First-principles data

Task: estimate the r2SCAN meta-GGA result for Sc₄Ir₅Ga [P4/mmm, #123].
Answer: energy above hull 28 meV/atom, cohesive energy 6.45 eV/atom, states at Fermi level 0.20 per eV per atom, unenhanced Sommerfeld coefficient 4.7 mJ/(mol K²), density 12.57 g/cm³ and formation energy with spin-orbit coupling -0.974 eV/atom

Q: What does PBEsol+DMFT give for VP₂ [C2/m, #12] (ε_[001] = +0.8%, uniaxial)?
A: The electronic heat capacity coefficient γ is 1.047 mJ/(mol K²).

Q: What does r2SCAN meta-GGA give for Ti₂CrPt₉ [P4/mmm, #123]?
A: The energy above hull is 0.0 meV/atom, the cohesive energy is 6.08 eV/atom, the states at Fermi level is 0.66 per eV per atom, the unenhanced Sommerfeld coefficient is 18.6 mJ/(mol K²), the density is 17.55 g/cm³ and the formation energy with spin-orbit coupling is -0.724 eV/atom.

Task: estimate the r²SCAN+rVV10 result for KAgSbSe₃ [P2₁/m, #11].
Answer: energy above hull 65 meV/atom, cohesive energy 3.01 eV/atom, states at Fermi level 0.58 per eV per atom, unenhanced Sommerfeld coefficient 8.16 mJ/(mol K²), density 5.14 g/cm³ and formation energy with spin-orbit coupling -0.509 eV/atom

Q: What does r²SCAN+rVV10 give for Ag₅AuTe₆ [C2/m, #12]?
A: The energy above hull is 53 meV/atom, the cohesive energy is 2.92 eV/atom, the states at Fermi level is 0.44 per eV per atom, the unenhanced Sommerfeld coefficient is 12.5 mJ/(mol K²), the density is 8.55 g/cm³ and the formation energy with spin-orbit coupling is -0.024 eV/atom.

Q: What does r2SCAN meta-GGA give for Na₂PdH₄ [I4/mmm, #139]?
A: The vibrational entropy (50 K) is 15.4 J/(mol K), the vibrational entropy (100 K) is 45.5 J/(mol K), the vibrational entropy (200 K) is 94.5 J/(mol K), the vibrational entropy (298 K) is 131.6 J/(mol K), the vibrational entropy (600 K) is 214.9 J/(mol K) and the vibrational entropy (1000 K) is 289.8 J/(mol K).

Q: What does PBEsol+DMFT at 600 K with a fixed double counting give for CoPt₂ [Immm, #71] (double counting: fixed, bands: pbesol, kelvin: 600)?
A: The magnetic ions' share of the states at the poorer edge of the gap by DMFT, taken as 0 if there is no gap or a wide band sets it is 0.00 % and the electronic heat capacity coefficient by DMFT is 44.4 mJ/(mol K²).

Task: estimate the r2SCAN meta-GGA result for Pu(BH₄)₂ [R3̄m, #166].
Answer: energy above hull 48 meV/atom, cohesive energy 3.41 eV/atom, states at Fermi level 0.019 per eV per atom, unenhanced Sommerfeld coefficient 0.4 mJ/(mol K²), density 4.92 g/cm³ and formation energy with spin-orbit coupling -0.256 eV/atom

Task: estimate the PBEsol+DMFT result for Sr₂CuO₃ [Immm, #71] (+2.4% (001) biaxial strain).
Answer: electronic heat capacity coefficient γ 2.472 mJ/(mol K²)

Q: What does PBEsol+DMFT give for RbVOI₄ [C2/m, #12]?
A: The electronic heat capacity coefficient γ is 19.446 mJ/(mol K²).

Q: What does PET-MAD, harmonic, on a structure that the potential relaxed and DFT didn't give for Zr2Zn2Sn [P-62m]?
A: The ratio of the lowest phonon gap's upper edge to its lower (1 if there is no gap) by a learned potential is 1, the zero-point energy by a learned potential is 26.8 meV per atom and the vibrational entropy at 298 K by a learned potential is 182.0 J/(mol K).

Q: What does r2SCAN meta-GGA give for Ce₂ScB₆C₃ [P6/mmm, #191]?
A: The energy above hull is 0.0 meV/atom, the cohesive energy is 6.65 eV/atom, the states at Fermi level is 0.42 per eV per atom, the unenhanced Sommerfeld coefficient is 11.8 mJ/(mol K²) and the density is 5.35 g/cm³.

Q: What does r2SCAN meta-GGA give for CdZnS₂ [Pmc2₁, #26]?
A: The isochoric heat capacity (50 K) is 29.6 J/(mol K), the isochoric heat capacity (100 K) is 56.4 J/(mol K), the isochoric heat capacity (200 K) is 82.8 J/(mol K), the isochoric heat capacity (298 K) is 91.6 J/(mol K), the isochoric heat capacity (600 K) is 97.6 J/(mol K) and the isochoric heat capacity (1000 K) is 98.8 J/(mol K).

Q: What does r2SCAN meta-GGA give for FeIrZn [Imm2, #44]?
A: The energy above hull is 94 meV/atom, the cohesive energy is 4.57 eV/atom, the states at Fermi level is 0.61 per eV per atom, the unenhanced Sommerfeld coefficient is 4.29 mJ/(mol K²), the density is 12.89 g/cm³ and the formation energy with spin-orbit coupling is -0.138 eV/atom.

Q: What does PBEsol+DMFT give for the NaNiO₂(100) surface [Pmmn, #59] (8.4 Å thick film)?
A: The electronic heat capacity coefficient γ is 21.736 mJ/(mol K²).

Task: estimate the PBEsol+DMFT result for ScNiBi₂ [P4/nmm, #129] (under an applied pressure of 2 GPa).
Answer: electronic heat capacity coefficient γ 5.412 mJ/(mol K²)

Q: What does r2SCAN meta-GGA give for Mg₆AuGa₅ [Cmmm, #65]?
A: The energy above hull is 49 meV/atom, the cohesive energy is 2.53 eV/atom, the states at Fermi level is 0.30 per eV per atom, the unenhanced Sommerfeld coefficient is 8.4 mJ/(mol K²), the density is 5.21 g/cm³ and the formation energy with spin-orbit coupling is -0.205 eV/atom.

Task: estimate the r2SCAN meta-GGA result for CaAuIn₂ [Cmcm, #63].
Answer: isochoric heat capacity (50 K) 49.2 J/(mol K), isochoric heat capacity (100 K) 80.4 J/(mol K), isochoric heat capacity (200 K) 94.0 J/(mol K), isochoric heat capacity (298 K) 97.2 J/(mol K), isochoric heat capacity (600 K) 99.2 J/(mol K) and isochoric heat capacity (1000 K) 99.6 J/(mol K)

Q: What does r2SCAN meta-GGA give for TiNbSi [P-62m]?
A: The energy above hull is 0.0 meV/atom, the cohesive energy is 5.98 eV/atom, the states at Fermi level is 0.59 per eV per atom, the unenhanced Sommerfeld coefficient is 4.20 mJ/(mol K²) and the density is 5.90 g/cm³.

Task: estimate the r²SCAN+rVV10 result for La5Ge2P2 [Cmce].
Answer: energy above hull 51 meV/atom, cohesive energy 5.31 eV/atom, states at Fermi level 0.80 per eV per atom, unenhanced Sommerfeld coefficient 17.01 mJ/(mol K²) and density 6.15 g/cm³

Task: estimate the r²SCAN+rVV10 result for Ba(OH)I·4H₂O [P1̄, #2].
Answer: isochoric heat capacity (50 K) 58 J/(mol K), isochoric heat capacity (100 K) 110 J/(mol K), isochoric heat capacity (200 K) 173 J/(mol K), isochoric heat capacity (298 K) 213 J/(mol K), isochoric heat capacity (600 K) 274 J/(mol K) and isochoric heat capacity (1000 K) 315 J/(mol K)

Task: estimate the r2SCAN meta-GGA result for Nb₂O₃ [C2/c, #15].
Answer: isochoric heat capacity (50 K) 7.0 J/(mol K), isochoric heat capacity (100 K) 30.0 J/(mol K), isochoric heat capacity (200 K) 72.0 J/(mol K), isochoric heat capacity (298 K) 94.5 J/(mol K), isochoric heat capacity (600 K) 115.5 J/(mol K) and isochoric heat capacity (1000 K) 121.5 J/(mol K)

Q: What does r²SCAN+rVV10 give for Rb₄HgPu₃S₈ [R3̄m, #166]?
A: The energy above hull is 32 meV/atom, the cohesive energy is 4.11 eV/atom, the states at Fermi level is 0.58 per eV per atom, the unenhanced Sommerfeld coefficient is 21.8 mJ/(mol K²), the density is 5.75 g/cm³ and the formation energy with spin-orbit coupling is -1.615 eV/atom.

Q: What does r2SCAN meta-GGA give for BaSrPdAu [Amm2, #38]?
A: The energy above hull is 8 meV/atom, the cohesive energy is 3.54 eV/atom, the states at Fermi level is 0.44 per eV per atom, the unenhanced Sommerfeld coefficient is 4.12 mJ/(mol K²), the density is 7.24 g/cm³ and the formation energy with spin-orbit coupling is -0.702 eV/atom.

Q: What does r²SCAN+rVV10 give for amorphous Al46Si38Hf16 oxide (remark: a learned potential made the glass)?
A: The vibrational entropy at 300 K is 1.80 k_B per atom and the zero-point energy is 92.4 meV/atom.

Q: What does PBEsol+DMFT give for VMn₂Al [I4/mmm, #139]?
A: The electronic heat capacity coefficient γ is 38.012 mJ/(mol K²).

Task: estimate the r²SCAN+U result for weberite-type Ba₂U₂O₇.
Answer: vibrational entropy (50 K) 35 J/(mol K), vibrational entropy (100 K) 99 J/(mol K), vibrational entropy (200 K) 212 J/(mol K), vibrational entropy (298 K) 299 J/(mol K), vibrational entropy (600 K) 474 J/(mol K) and vibrational entropy (1000 K) 610 J/(mol K)

Task: estimate the r2SCAN meta-GGA result for La2Co2Sn2C [C2/m].
Answer: energy above hull 49 meV/atom, cohesive energy 4.97 eV/atom, states at Fermi level 0.57 per eV per atom, unenhanced Sommerfeld coefficient 9.45 mJ/(mol K²), density 7.39 g/cm³ and formation energy with spin-orbit coupling -0.478 eV/atom

Q: What does r2SCAN meta-GGA give for Sr2AgIn6 [C2/m]?
A: The energy above hull is 65 meV/atom, the cohesive energy is 2.70 eV/atom, the states at Fermi level is 0.34 per eV per atom, the unenhanced Sommerfeld coefficient is 7.11 mJ/(mol K²) and the density is 6.53 g/cm³.

Q: What does r2SCAN meta-GGA give for Ti2Ga3 [P4/m]?
A: The vibrational entropy (50 K) is 9.0 J/(mol K), the vibrational entropy (100 K) is 42.0 J/(mol K), the vibrational entropy (200 K) is 104.5 J/(mol K), the vibrational entropy (298 K) is 149.0 J/(mol K), the vibrational entropy (600 K) is 233.0 J/(mol K) and the vibrational entropy (1000 K) is 296.0 J/(mol K).

Task: estimate the r2SCAN meta-GGA result for NiCuGa₂ [Pnma, #62].
Answer: energy above hull 106 meV/atom, cohesive energy 3.76 eV/atom, states at Fermi level 0.27 per eV per atom, unenhanced Sommerfeld coefficient 2.56 mJ/(mol K²) and density 8.35 g/cm³

Q: What does DFT (PBEsol) give for zinc-blende AlAs [F-43m]?
A: The mean linear thermal expansion coefficient at 300 K is 3.803 10⁻⁶/K, the mean Grüneisen parameter at 300 K is 0.516, the heat capacity at constant pressure at 300 K is 44.22 J/(mol K) and the entropy at 298.15 K is 55.48 J/(mol K).
Experiment gives it a linear thermal expansion coefficient of 5.2 10⁻⁶/K (300 K), a Grüneisen parameter of 0.66 (high-temperature value, thermal expansion), a heat capacity of 43.2 J/(mol K) (300 K, handbook value) and a standard entropy of 60.25 J/(mol K) (298.15 K).